a hybrid's calculation of manganese's light (HSE06 ΔSCF on r2SCAN+U's structure, scaled to measurement) gives KAg₃Zn₂Cl₈ (space group No. 215) an E_em(Mn²⁺) of 2.39 eV.